Simulation summary

a hybrid's calculation of manganese's light (HSE06 ΔSCF on r2SCAN+U's structure, scaled to measurement) predicts that Be3 Ca4 F12 O4 Se1 (P-4m2, #115) has an Eem(Mn²⁺) of 2.68 eV.
a hybrid's calculation of manganese's light (HSE06 ΔSCF on r2SCAN+U's structure, scaled to measurement) predicts that B18 Be1 Mg11 O39 (P3m1, #156) has an Eem(Mn²⁺) of 2.27 eV.